Simulation summary

r2SCAN run on BiSc6Sb3As2 (space group C2/m, #12) finished: imaginary dielectric function ε2 (interband only) at 3 eV = 16, imaginary dielectric function ε2 (interband only) at 5 eV = 7.7
HSE06+SOC run on cuprous aluminum chloride (CuAlCl4) (space group P-42c, #112), free carriers (electrons) finished: highest power factor normalised by the relaxation time at room temperature = 2.6 ×10¹⁰ W/(m K² s), highest power factor normalised by the relaxation time at 600 K = 7.3 ×10¹⁰ W/(m K² s), highest power factor normalised by the relaxation time at 900 K = 13 ×10¹⁰ W/(m K² s)
r2SCAN run on InPt2Ti2Sb (space group I-42d, #122) finished: stiffness coefficient c11 = 212 GPa, stiffness coefficient c12 = 115 GPa, stiffness coefficient c13 = 115 GPa, stiffness coefficient c33 = 209 GPa, stiffness coefficient c44 = 66.8 GPa, stiffness coefficient c66 = 67.3 GPa
r2SCAN run on Nb3Si2(211) (space group P4/mbm, #127) finished: adsorption energy of intact H2O (r²SCAN) = -1.18 eV
r²SCAN+rVV10 run on Sn2CaTe3 (space group P-3m1, #164) finished: distance to the convex hull = 41 meV per atom, cohesive energy Ec = 3.57 eV/atom, volumetric mass density = 5.67 g/cc, formation energy E_f calculated with spin–orbit coupling (SOC) = -0.777 eV/atom
r²SCAN+rVV10 shifted to the HSE06 gap run on C5H11Cl2N3 (space group P21, #4) finished: RI (long-wavelength limit) = 1.67, ion-clamped dielectric constant = 2.78, index of refraction at 589 nm = 1.69, long-wavelength birefringence = 0.104, birefringence at 589 nm = 0.111, Abbe value = 43
HSE06+SOC run on WBaTeO5F2 (space group P21/c, #14), p-type carriers finished: 300 K Seebeck coefficient when doped to 1e+18 carriers per cubic centimeter = 606 uV/K, 300 K Seebeck coefficient when doped to 1e+19 carriers per cubic centimeter = 409 uV/K, 300 K Seebeck coefficient when doped to 1e+20 carriers per cubic centimeter = 218 uV/K, 300 K Seebeck coefficient when doped to 1e+21 carriers per cubic centimeter = 55 uV/K
r2SCAN run on Co6LaGe6 (space group P6/mmm, #191) finished: Vzz at the La nucleus = -5.78 ×10²¹ V/m², EFG asymmetry parameter η at the La site = 0.16, size of the La NMR quadrupolar coupling CQ = 28.8 MHz, highest La NQR frequency = 6.15 MHz, Vzz at the Co nucleus = -1.97 ×10²¹ V/m², EFG asymmetry parameter η at the Co site = 0.13
r2SCAN run on HgAg2CsF8 (space group P-1, #2) finished: distance between the nearest silver and fluorine atoms = 1.96 Å, distance between the nearest mercury and fluorine atoms = 2.27 Å, distance between the nearest cesium and fluorine atoms = 2.89 Å
r²SCAN+rVV10 run on AgGeTe4 (space group P21/m, #11) finished: Vzz at the Ag nucleus = 4.69 ×10²¹ V/m², EFG asymmetry parameter η at the Ag site = 0.98, Vzz at the Ge nucleus = -5.05 ×10²¹ V/m², EFG asymmetry parameter η at the Ge site = 0.26, size of the Ge NMR quadrupolar coupling CQ = 23.9 MHz, highest Ge NQR frequency = 3.96 MHz
r²SCAN+rVV10 run on tetragonal TiAlN2 (001) [rock salt (100)] on top of β-PbF2 (111) finished: shortest interatomic distance across the interface = 1.71 Å, dipole potential step across the interface = -0.59 eV
HSE06 run on In2MoTeO8 (space group Cmmm) finished: theoretical direct band gap = 0.54 eV, theoretical band gap including spin-orbit coupling = 0.32 eV, theoretical lowest direct energy gap with spin–orbit effects = 0.56 eV
r2SCAN run on MoMg2CaN4 (space group Pmn21, #31) finished: wavenumber of the most intense infrared band = 723 cm⁻¹, integrated intensity of the strongest infrared absorption band = 2229 km/mol, IR intensity summed over all modes = 8459 km/mol, highest LO frequency of the IR-active modes = 901 cm⁻¹
r²SCAN+rVV10 run on Bi2BaNa2Rb2 (space group R-3m, #166) finished: size of the Na NMR quadrupolar coupling CQ = 2.30 MHz, highest Na NQR frequency = 1.15 MHz, Vzz at the Ba nucleus = 4.34 ×10²¹ V/m², EFG asymmetry parameter η at the Ba site = 0.00, size of the Ba NMR quadrupolar coupling CQ = 24.8 MHz, highest Ba NQR frequency = 12.4 MHz
r2SCAN run on Cu2MgCa5 (space group Immm, #71) finished: absorption cross section per unit volume of a small sphere in water from 400 to 700 nm = 55 μm²/μm³, absorption cross section per unit volume of a small sphere in water from 700 to 1350 nm = 4.6 μm²/μm³
r2SCAN run on Pt5GeSb (space group P4/mmm, #123) finished: platinum 5d density of states at the Fermi energy per eV per platinum atom = 0.39, germanium 4s density of states at the Fermi energy per eV per germanium atom = 0.097, germanium 4p density of states at the Fermi energy per eV per germanium atom = 0.079, antimony 5s density of states at the Fermi energy per eV per antimony atom = 0.095, antimony 5p density of states at the Fermi energy per eV per antimony atom = 0.55
r²SCAN+rVV10 run on SnN2H4F2 (space group C2/m, #12), at 300 K finished: median relaxation time of heat-carrying phonons along the lowest-κ direction = 7.6 ps
HSE06 run on cobalt(II) antimonate (CoSb2O6) (space group P321, #150) finished: magnitude of the largest Co magnetic moment within atomic spheres = 2.61 μ_B [lab value: CoSb2O6 (P42/mnm): ordered moment 3.3 μB (for Co, give or take 0.2, extrapolated to 0 K, by neutron diffraction)]
HSE06 run on low-temperature chromic iodide finished: ion-clamped dielectric constant = 5.85, refractive index n = 2.42, optical anisotropy Δn = 0.318, below-gap reflectance = 0.172, electronic dipole polarizability = 20.3 Å³ per formula unit
DD-r²SCANH with spin-orbit coupling run on ScBi2O4I (space group P4/mmm, #123) finished: Eg^dir − Eg (DD-r2SCANH) = 0.30 eV
r²SCAN+rVV10 run on C14H10BrMnN2O3S (space group P-1, #2) finished: size of the S NMR quadrupolar coupling CQ = 36.4 MHz, highest S NQR frequency = 20.3 MHz, Vzz at the Br nucleus = 29.4 ×10²¹ V/m², EFG asymmetry parameter η at the Br site = 0.10, size of the Br NMR quadrupolar coupling CQ = 220 MHz, highest Br NQR frequency = 110 MHz
HSE06 run on Si–N–O glass (40 at.% Si, 40 at.% N and 20 at.% O), oxygen-site vacancy, mean over sites (remark: this method missed its lab check in oxides; a learned potential made the glass) finished: vertical charge transition level above the VBM, charge +2 to +1 = 2.98 eV, vertical defect level below Ec, charge state +2 to +1 = 1.67 eV, vertical charge transition level above the VBM, charge +1 to 0 = 2.71 eV, vertical defect level below Ec, charge state +1 to 0 = 1.98 eV
r²SCAN+rVV10 run on EuBa2I6 (space group P-62m, #189) finished: site-projected magnetic moment of Eu = 6.96 μ_B
r2SCAN run on Ca6SeS5 (space group C2/m, #12), at 600 K finished: ω at 50% κph accumulation (100 nm grains) = 93 cm⁻¹, ω at 90% κph accumulation (100 nm grains) = 202 cm⁻¹